Computed values

1. Zr3Ru2Pd in P-3m1: PBE formation energy -0.6 eV/atom
2. ThSi2-type barium digermanide, compare: structure: RPBE volume in RPBE 29.84 Å³ per atom, formation energy in RPBE -0.488 eV per atom [measured: volume 27.76 Å³/atom (diffraction)]